Calculated properties

We ran DFT (r2SCAN) on a (100) slab of HfCoNi4 in F-43m and found that its surface formation energy is 2.46 J/m^2.
When Rb2NaLiTe2 in Ibam is calculated with r2SCAN+rVV10, the formation energy per atom is -1.22 eV per atom.
When a (001) slab of zinc oxysulphate in P2_1/m is calculated with DFT (r2SCAN), the surface formation energy is 0.58 J/m^2.
When BiCoPtO6 in P-31c is calculated with r2SCAN+U, the per-atom electron population of the occupied Pt(5d) states is 7.4, the DOS-weighted average of E − EF over occupied Pt 5d states is -4.27 eV, the per-atom electron population of the occupied O(2p) states is 4.9 and the DOS-weighted average of E − EF over occupied O 2p states is -3.63 eV.
We ran DFT (r2SCAN) on the 119Sn nuclear gamma resonance (NGR) spectrum of Hf3Zr3NiSn2 in P-62m and found that its Sn IS vs. CaSnO3 or SnO2 is 1.69 mm/s, its Sn quadrupole splitting is -1.02 mm/s, its Vzz(Sn) is 12.3 ×10²¹ V/m² and its tin electric field gradient (EFG) asymmetry parameter is 0.00.
We ran r2SCAN with HSE06 band edges on Ba_Zn in barium zinc oxide in P3_121 and found that its zero-phonon line for electron capture in charge state +1 is 3.01 eV, its relaxation energy E_rel (electron capture, initial charge +1) is 0.82 eV, its average phonon energy for electron capture in charge state +1 is 32 meV, its classical NMP barrier (e⁻ capture, initial charge state +1) is 1.46 eV, its luminescence band maximum for radiative capture of an electron by the defect with charge +1 is 2.19 eV and its spectral width of the emission at room temperature (e⁻ capture, initial q = +1) is 0.52 eV.
When La2Pt3ZnGe4 in P-4m2 is calculated with DFT (r2SCAN), the crystal density is 10.4 g cm⁻³.
We ran DFT (r2SCAN) on wurtz-stannite AgCd2GaSe4 in Pmn2_1 and found that its lowest q = 0 optical phonon frequency ν_opt (minus sign if imaginary) is 29.23 cm-1.
When C10H11NO3S in P-1 is calculated with r2SCAN+rVV10, the incompressibility is 14 GPa.
We ran DFT (r2SCAN) on La3Ru2Au in P4/mmm and found that its density of states at the Fermi level is 0.36 per eV per atom.
We ran DFT (r2SCAN) on SrIn2Sn6 in Cmmm and found that its density of states at the Fermi level with spin-orbit coupling is 0.41 per eV per atom.
When C3H13CaO11P in P2_1 is calculated with r2SCAN+rVV10, the stiffness matrix element C46 is -0.4 GPa.
We ran r2SCAN+U on MnRhGeO6 in P42nm and found that its valence-band effective DOS at room temperature is 3.3e+20 cm^-3, its energy separation to the next valence band of the same spin is 0.00 eV and its separation of the valence-band edges of the two spin channels is 0.30 eV.
When HT-TiPtGe in Pnma is calculated with DFT (PBEsol), the formation energy per atom is -0.86 eV per atom.
We ran DFT (r2SCAN) on bismuth tetroxide in C2/c (at 600 K) and found that its third-order force as a percentage of the second-order force for classical thermal displacements is 21, its percentage contribution of four-phonon processes to the scattering of heat-carrying phonons is 17 and its 100 × κC/(κP + κC) is 17.
When C16H10CuN12 in P-1 is calculated with r2SCAN+rVV10, the energy separation between the spin-up and spin-down valence band maxima is 0.03 eV and the energy of the other spin channel's band edge above the conduction band minimum is 1.07 eV.
We ran DFT (r2SCAN) on In3GaAs4 in Pmm2 and found that its computed direct band gap is 0.170 eV. Measurements on In3GaAs4 (alloy, F-43m) find a band gap of 0.57 eV (13 K, photoluminescence).
When Cd4Be3Si3O12S in P-43n is calculated with DFT (r2SCAN), the me* is 0.45 m₀.
We ran DFT (PBEsol) on Cu2GeTe3 in Cm (Cm order) and found that its formation energy per atom is 0.01 eV per atom. Measurements on Cu2GeTe3 (phase not stated) find a formation enthalpy of -92 kJ/mol (298 K, EMF).
When Y4Bi2TeSe in P2/m is calculated with r2SCAN+rVV10, the ρλ figure of merit along the worst transport axis is 23.8 ×10⁻¹⁶ Ω m².
We ran PET-OMAD-S (machine-learned potential) on Cu4C4N4SeS3 in Cm and found that its formation energy per atom is 0.18 eV per atom.
We ran r2SCAN with spin–orbit coupling on Ti4Co3 in R-3 and found that its orbital moment μL of Co for spins parallel to the c axis is 0.041 μB and its Co orbital magnetic moment (spin quantization axis along a) is 0.041 μB.
When Ag2Bi4O7 in Cc is calculated with optB86b-vdW, the average volume per atom is 16.7 Å³/atom.
When YPtP2 in I-4m2 is calculated with DFT (r2SCAN), the basal-plane ρλ is 18.12 10⁻¹⁶ Ω m² and the product of resistivity and electron mean free path along the c direction is 14.24 10⁻¹⁶ Ω m².